Computed values

## LiFeO2 (Pna21)
r²SCAN+U results
G: 40.7 GPa
E: 106 GPa
lateral contraction ratio ν: 0.30
density: 3.57 g cm⁻³
bulk modulus: 87.2 GPa
Ranganathan–Ostoja-Starzewski anisotropy index: 0.02
expt.: LiFeO2 (cubic, Fm-3m): density = 4.368 g/cm³ (single crystal); LiFeO2 (disordered rock salt, Fm-3m): bulk modulus = 152.8 GPa (300 K, synchrotron powder XRD)

## triclinic LaNbO3(TeO3) (No. 2)
r2SCAN results
G: 42.4 GPa
E: 110 GPa
lateral contraction ratio ν: 0.30
density: 5.78 g cm⁻³
bulk modulus: 86.7 GPa
Ranganathan–Ostoja-Starzewski anisotropy index: 1.0

## orthorhombic MoPO4 (No. 63)
r²SCAN+U results
G: 58.7 GPa
E: 151 GPa
lateral contraction ratio ν: 0.28
density: 4.46 g cm⁻³
bulk modulus: 105 GPa
Ranganathan–Ostoja-Starzewski anisotropy index: 1.3

## rhombohedral CoRh2PtAl4 (No. 166)
r2SCAN results
G: 97.7 GPa
E: 252 GPa
lateral contraction ratio ν: 0.29
density: 8.94 g cm⁻³
bulk modulus: 197 GPa
Ranganathan–Ostoja-Starzewski anisotropy index: 0.32